| Crystal | Symmetry | System | Functional | Remark | Result | measured |
|---|---|---|---|---|---|---|
| In2MgS4 | Imma, no. 74 | - | r²SCAN+rVV10 | - | ρ 4.12 g/cm3; energy relative to the most stable decomposition products -7 meV atom⁻¹; energy of cohesion 3.83 eV/atom | In2MgS4 (spinel, Fd-3m): density 4.132 g/cm³ (X-ray density) |
| Hf2MnZn6 | P-3m1 | - | DFT (r2SCAN) | - | plasma energy ħω_p 2.74 eV; v_F,rms 2.96 ×10⁵ m/s; resistivity–mean free path product (ρλ) 21.5 ×10⁻¹⁶ Ω m²; minimum plasma energy ħω_p 2.39 eV; ω_p,max 2.90 eV; resistivity–mean free path product along the best axis 19.9 ×10⁻¹⁶ Ω m² | - |
| SnTlRbCl4 | I4mm, no. 107 | - | r²SCAN + spin-orbit coupling | - | r2SCAN+SOC band gap 1.43 eV | - |
| Pt2RhSc5 | Pbam, no. 55 | - | DFT (r2SCAN) | - | atomic volume 19.4 Å3/atom | - |
| RhNaTe2 | P-3m1, no. 164 | - | DFT-PBEsol | doubtful: the gap is so narrow that the bands may be crossed or inverted | computed VBM–CBM gap 0.11 eV | - |
| Cu7BaK3S6 | C2/m, no. 12 | - | DFT (r2SCAN) | - | effective mass of electrons along the crystallographic a axis 0.30 m₀; electron effective mass m_e* along the b direction 0.30 m₀; m_e* (⊥ ab) 5.7 m₀ | - |
| Sr3BaN2H2 | Cm, no. 8 | - | r²SCAN + spin-orbit coupling | - | valence-band spin splitting 34 meV; conduction band spin-splitting energy 0.00 meV; conduction-band spin-splitting constant α 0.05 eV Å | - |
| wurtzite-derived ZnSiN2 | - | vacant N site (Vac_N), at (0.11, 0.15, 0.41) on Wyckoff site 4a, growth optimized to form this defect | r²SCAN with HSE06 band edges | further charges may be stable | E_f(q = +3, E_F = E_VBM) -1.17 eV; E_f(q = +2, E_F = E_VBM) -0.25 eV; E_f(q = +1, E_F = E_VBM) 0.62 eV; E_f(q = 0, E_F = E_VBM) 4.24 eV; E_f(q = -1, E_F = E_VBM) 8.20 eV; E_f(q = -2, E_F = E_VBM) 12.86 eV | - |
| GaInB2N4 | I-42m, no. 121 | neutral Ga on the In site (Ga_In), 72-atom supercell, elemental reference states | MS2 | doubtful: it includes the strain energy of another functional's geometry | E_f -2.53 eV | - |
| Pd3NiSi4 | P21/m, no. 11 | calculated at 300 K | DFT (r2SCAN) | - | median MFP of heat-carrying phonons 41 nm; median group velocity of heat-carrying phonons 2.9 km/s; median lifetime of heat-carrying phonons 12 ps | - |
| Al6ScY | P-6m2, no. 187 | - | MGGAC | - | DOS near E_F (about ±0.2 eV) 0.355 states/eV per atom | - |
| Ti4Sc2C3 | C2/m, no. 12 | - | PET-MAD-S 1.6 (machine-learned potential) | - | atomic volume 14.6 Å3/atom | - |
| PuLaK2O6 | Fm-3m, no. 225 | - | DFT (r2SCAN) | - | modulus of the Pu atomic spin moment with SO coupling 1.08 μ_B | - |
| Ti2Mn2LaSr3O12 | P1, no. 1 | - | r²SCAN+U | - | energy above the convex hull 10 meV atom⁻¹; ρ 5.65 g/cm3 | - |
| Sc2Sr2O5 | P4/mmm, no. 123 | - | v2-sregTM | - | computed VBM–CBM gap 1.94 eV | - |
| La2MgMnO6 | R-3 | - | r²SCAN+U | - | formation energy from the elements -3.20 eV/atom | - |
| HfRb2F6 | P-3m1, no. 164 | - | DFT (r2SCAN) | - | atomic volume 17.1 Å3/atom | volume 17.43 Å³/atom (diffraction) |
| ZrTiTe4 | C2/m | +1.2% uniaxial strain along [100] | r²SCAN+D3(BJ) | - | lowest zone-center optical phonon frequency (negative if imaginary) 55.01 1/cm | - |
| NbS | P-6m2, no. 187 | under biaxial strain of -2% in the (10-10) plane | BEEF-vdW | - | atomic volume 15.4 Å3/atom | unstrained NbS (P-6m2): volume 15.55 Å³/atom (diffraction) |
| 2H-TaSe2 | P63/mmc, no. 194 | - | r²SCAN+rVV10 | - | shear modulus G 27.9 GPa; Young's modulus 70.0 GPa; lateral contraction ratio ν 0.25; ρ 8.35 g/cm3; hydrostatic bulk modulus 36.8 GPa; universal anisotropy 5.5 | density 8.66 g/cm³ (2H); TaSe2 (phase not stated): bulk modulus 44 GPa |
| In3AsS2 | Immm | - | DFT (r2SCAN) | - | imaginary part of the dielectric constant due to interband transitions at 0.5 eV 27; imaginary part of the dielectric constant due to interband transitions at 0.75 eV 23; imaginary part of the dielectric constant due to interband transitions at 1 eV 26; imaginary part of the dielectric constant due to interband transitions at 1.25 eV 13; imaginary part of the dielectric constant due to interband transitions at 1.5 eV 8.0; imaginary part of the dielectric constant due to interband transitions at 2 eV 3.8 | - |
| SrMgV(PO4)2 | P-1 | at 600 K | r²SCAN+U | - | frequency below which phonons contribute 50% of κ_L in 100 nm grains 65 1/cm; frequency below which phonons contribute 90% of κ_L in 100 nm grains 324 1/cm | - |
| AlCdSbSe | R3m, no. 160 | - | hybrid DFT (HSE06) | - | lattice constant a 4.352 Å; cell parameter along the c axis 21.25 Å; ρ 4.863 g/cm3; ⟨d_NN⟩ 2.556 Å; shortest Al nearest-neighbour distance 2.431 Å; maximum distance from Al to its first-shell neighbors 2.657 Å | - |
| PdKP | P21/c, no. 14 | - | DFT (r2SCAN) | - | K_0 31 GPa | - |